| Compound | Symmetry | Case | Method | Remark | Result | experimental value |
|---|---|---|---|---|---|---|
| Ag4MgP2 | P42/mnm, no. 136 | - | MACE-MPA-0 (machine-learned potential) | - | bulk elastic modulus 66 GPa | - |
| In3Mg6Sr2 | P-62m, no. 189 | - | r2SCAN | - | calculated Eg 0.00 eV | - |
| monoclinic B4O12PrSc3 | - | (11-1) surface, terminated by 3 O, with ScO beneath | r2SCAN | 4f levels left out | calculated band gap at the surface 4.37 eV | - |
| rock-salt NY | - | - | r²SCAN+D4 | - | calculated Eg 0.57 eV | band gap 1.5 eV |
| Ni2Ti5 | C2/c, no. 15 | - | r2SCAN | - | formation energy per atom -0.18 eV per atom | - |
| AmO4SrV | I4mm, no. 107 | - | r²SCAN+U | - | 6d orbital population per Am atom (occupied states) 1.1; mean energy of the filled americium 6d states measured from the Fermi level -4.58 eV; 5f orbital population per Am atom (occupied states) 6.5; mean energy of the filled americium 5f states measured from the Fermi level -0.62 eV; 3d orbital population per V atom (occupied states) 3.1; mean energy of the filled vanadium 3d states measured from the Fermi level -3.52 eV | - |
| Ti4WIr3 | I4/mmm | - | r2SCAN | - | ħω_p,a 4.4 eV; plasma energy along the c axis 3.0 eV | - |
| La2Ni2Zn | Immm, no. 71 | - | r2SCAN | - | La 5d PDOS at EF (states/eV/La atom) 0.96; La 4f PDOS at EF (states/eV/La atom) 0.097; Ni 3d PDOS at EF (states/eV/Ni atom) 0.48; Zn 3d PDOS at EF (states/eV/Zn atom) 0.011 | - |
| AgRhS2 | R3m, no. 160 | - | PBEsol | - | calculated lowest direct band-gap energy E_dir 0.603 eV | - |
| Al3Co4Fe | P4/mmm, no. 123 | - | PBEsol | - | ρ 6.885 g/cc; mean nearest-neighbour distance 2.434 Å; lattice parameter along the a axis 2.822 Å; unit cell dimension c 11.28 Å; avg. 1NN shell distance (Al site) 2.577 Å | - |
| P63/mmc Re(0001) on F-43m VFeSb(110) | - | - | r²SCAN+rVV10 | this method failed a lab check: work of separation | work of separation W_sep 4.38 J m⁻² | - |
| AsBaHZn | P4/nmm, no. 129 | - | r²SCAN+rVV10 | - | ρ 5.53 g/cc; ΔE vs. competing phases 84 meV per atom; cohesive energy 3.13 eV per atom | - |
| CS2V6 | C2/m, no. 12 | - | r2SCAN | - | mean Bader charge on vanadium atoms 0.81 e; mean Bader charge on carbon atoms -1.80 e; mean Bader charge on sulfur atoms -1.52 e | - |
| orthorhombic inverse perovskite Ca3GeO | Pnma, no. 62 | evaluated at temperature T = 600 K | r2SCAN | - | phonon frequency below which 50% of the heat is carried 103 1/cm; phonon frequency below which 90% of the heat is carried 305 1/cm | - |
| BBaLiO3 | P21/c, no. 14 | evaluated at temperature T = 300 K | r2SCAN | - | phononic part of the thermal conductivity 1.8 W/m-K; isotopically pure κph 1.8 W/m-K; lattice thermal conductivity at a grain size of 100 nm 1.5 W/m-K; lattice thermal diffusivity αL 0.80 mm²/s; constant-volume heat capacity 2.27 MJ/(m³ K) | - |
| mullite-type Mn2O5Y | - | - | r²SCAN+U and HSE06 | - | frequency of the highest polar LO mode 738 1/cm | - |
| Na2BaSi4 | Ima2 | - | r²SCAN+rVV10 | - | atomic volume 25.9 Å³ per atom | volume 26.21 Å³/atom (296 K, diffraction) |
| GaLa2Zn3 | Fmmm, no. 69 | - | r2SCAN | - | Drude plasma energy ħΩ_p 2.59 eV; square root of the mean-square Fermi velocity 3.01 ×10⁵ m/s; λ × ρ0 24.9 ×10⁻¹⁶ Ω m²; ωp,min 2.32 eV; largest principal value of ωp 2.73 eV; figure of merit ρλ along the optimal transport axis 23.2 ×10⁻¹⁶ Ω m² | - |
| Pt6TaZn | P4/mmm, no. 123 | - | r2SCAN | - | electronic density of states N(EF) with SO coupling 0.49 per eV per atom; SOC-corrected cohesive energy 5.60 eV per atom | - |
| Al3Sc5 | P4/mmm, no. 123 | - | r2SCAN | - | lattice parameter along the a axis 3.126 Å; unit cell dimension c 16.98 Å | - |
| Ni2Si3Ti3 | Cmcm, no. 63 | - | r2SCAN | - | Ti 3d PDOS at EF (states/eV/Ti atom) 0.94; Ni 3d PDOS at EF (states/eV/Ni atom) 0.41; Si 3p PDOS at EF (states/eV/Si atom) 0.14 | - |
| ordered PbZr0.5Ti0.5O3 | R3m, no. 160 | (11-20) surface, O-terminated, with a half layer of O and Pb2ZrTiO2 beneath, from the bulk band edges | r2SCAN | - | surface ionization energy 5.00 eV | - |
| La3Ni8Y | R3m, no. 160 | - | r2SCAN | - | distance between nearest nickel atoms 2.53 Å; La–Ni nearest-neighbor distance 2.97 Å; Y–Ni nearest-neighbor distance 2.98 Å | - |
| LaNiP2V | I-4m2, no. 119 | - | r2SCAN | - | interband contribution to ε2 at 0.5 eV 26; interband contribution to ε2 at 0.75 eV 21; interband contribution to ε2 at 1 eV 24; interband contribution to ε2 at 1.25 eV 23; interband contribution to ε2 at 1.5 eV 21; interband contribution to ε2 at 2 eV 17 | - |